First-principles data

Fe$_{7}$Co$_{4}$Ga (space group P-1)
functional: r²SCAN
log moment slope with log volume: 0.48
hydrostatic bulk modulus: 182 GPa

LaPd$_{4}$In$_{2}$Al (space group R-3m)
functional: r²SCAN
reflectance (450 nm): 38 %
reflectance (550 nm): 51 %
reflectance (633 nm): 69 %
reflectance (650 nm): 71 %

Li$_{2}$Mg$_{3}$Si$_{2}$ (space group R3m)
functional: r²SCAN
formation energy: -0.24 eV/atom

Mg5Cd3Hf3SnO16 (space group P1)
functional: a hybrid's calculation of manganese's light (HSE06 ΔSCF on r²SCAN+U's structure, scaled to measurement)
energy of Mn²⁺'s emission: 2.43 eV

SnO$_{2}$ (space group Pbca), under biaxial strain of +1.5% in the (001) plane, other dimensions fixed
functional: HSE06
lowest optical phonon at the zone centre (negative if imaginary): 43.98 cm⁻¹

BaPd$_{2}$Se$_{4}$ (space group P2$_{1}$/m), (001) face, terminated by BaSe over Se, from the bulk band edges
functional: r²SCAN+rVV10
surface ionization energy: 3.60 eV

Y$_{3}$Au$_{2}$Al$_{4}$ (space group C2/m)
functional: r²SCAN
colour CIELAB (L*): 76
colour CIELAB (a*): 4
colour CIELAB (b*): 4
colour CIELAB (C*): 6

Sn$_{5}$As$_{4}$S (space group I4/mmm)
functional: r²SCAN
elastic constant (C11): 120 GPa
elastic constant (C12): 58.3 GPa
elastic constant (C13): 31.1 GPa
elastic constant (C33): 135 GPa
elastic constant (C44): 25.3 GPa
elastic constant (C66): 57.2 GPa

ordered Mg$_{0.5}$Zn$_{0.5}$F$_{2}$ (space group Pnc2)
functional: r²SCAN
electron density of states mass: 0.52 m_e
effective density of conduction states at 300 K: 9.3e+18 per cm³
distance to the next conduction band: 4.18 eV
hole mass: 2.8 m_e
hole density of states mass: 5.8 m_e
effective density of valence states at 300 K: 3.5e+20 per cm³

Fe$_{3}$Pt$_{2}$Ni$_{5}$ (space group P2/m)
functional: TASK
net magnetic moment: 1.36 μB/atom

Ge$_{0.244}$Sn$_{0.756}$ (space group Fd-3m), random solid solution
functional: HSE06
calculated band gap with spin-orbit coupling: 0.00 eV
calculated gap bowing: 1.57 eV

UFeRh2 (space group P4/mmm)
functional: r²SCAN
largest atomic moment: 2.87 μB
magnetisation: 0.28 T
size of the spin polarisation at Fermi level: 80 %

Al$_{4}$P$_{2}$BiAs (space group I-4)
functional: PBEsol
volume: 23.4 Å³/atom

La$_{6}$RuIr$_{2}$Cl$_{3}$ (space group C2/m)
functional: r²SCAN+rVV10
states at Fermi level with spin-orbit coupling: 0.35 per eV per atom
cohesive energy with spin-orbit coupling: 5.47 eV/atom

BiNbO4 (space group P2/c)
functional: DD-r²SCANH+SOC
calculated band gap: 3.40 eV
experiment: BiNbO4 (phase not stated): band gap 3.5 eV

BaLa$_{2}$S$_{4}$ (space group Pnma)
functional: r²SCAN+rVV10
vibrational free energy (50 K): 29 meV/atom
vibrational free energy (100 K): 25 meV/atom
vibrational free energy (200 K): 5 meV/atom
vibrational free energy (298 K): -26 meV/atom
vibrational free energy (600 K): -165 meV/atom
vibrational free energy (1000 K): -409 meV/atom

C$_{8}$H$_{12}$N$_{4}$ (space group P-1), uniaxially strained by -2.4% along [001]
functional: r²SCAN+D3(BJ)
volume: 9.2 Å³/atom
experiment: unstrained C8H12N4 (P-1): volume 9.86 Å³/atom (183 K, diffraction)

TiS$_{3}$ (space group P2$_{1}$/m)
functional: r²SCAN with spin–orbit coupling
remark: The undoped crystal's own electrons and holes change the coefficient by 10 μV/K or more up to 10¹⁹ per cm³ at 600 K and up to 10¹⁹ at 900 K, and the second set's often at heavier doping and lower temperature too. Those values hang on the gap, and on giving electrons and holes the same relaxation time. r2SCAN usually makes a gap too narrow. HSE06 gives these bands a gap of 1.08 eV
undoped conductivity over relaxation time (300 K): 0.00020 ×10¹⁸ per Ω m s
undoped conductivity over relaxation time (600 K): 0.060 ×10¹⁸ per Ω m s
undoped conductivity over relaxation time (900 K): 0.50 ×10¹⁸ per Ω m s

Sr$_{2}$Pd$_{3}$Cu (space group R-3m)
functional: r²SCAN
remark: metallic, and in good metals electrons carry most of the heat
bulk over shear modulus: 2.53
longitudinal sound speed: 4.04 km/s
transverse sound speed: 2.06 km/s
mean sound speed: 2.31 km/s
Debye temperature: 254 K
minimum lattice thermal conductivity: 0.62 W/(m K)

YNiSi$_{2}$ (space group R-3m)
functional: r²SCAN
shear modulus: 73.0 GPa
Young's modulus: 184 GPa
Poisson ratio: 0.26
density: 5.15 g/cm³
hydrostatic bulk modulus: 124 GPa
universal anisotropy index: 1.3

cubic RuSe$_{2}$, nitrogen on the selenium site
functional: r²SCAN with HSE06 band edges
remark: further charges may be stable
transition level above valence band (+3/+2): 0.53 eV
transition level below conduction band (+3/+2): 0.73 eV
transition level above valence band (+2/+1): 0.75 eV
transition level below conduction band (+2/+1): 0.51 eV
transition level above valence band (+1/-1): 1.05 eV
transition level below conduction band (+1/-1): 0.21 eV

BaGeAs$_{2}$O$_{8}$ (space group C2/m), neutral oxygen vacancy (site 1 of 3), supercell of 36 atoms
functional: GW (G₀W₀@r²SCAN)
calculated widest gap near the Fermi level: 5.040 eV
calculated gap between filled and empty levels: 5.040 eV

Ir$_{2}$ZnSn$_{2}$ (space group P-3m1)
functional: r²SCAN
volume: 18.1 Å³/atom

CaGeSe2 (space group Pm)
functional: r²SCAN+rVV10 and r²SCAN
largest shear thickness coupling k2: 10.3 %
largest clamped film e31f: 1.22 C/m²
largest harvesting figure: 4.8 GPa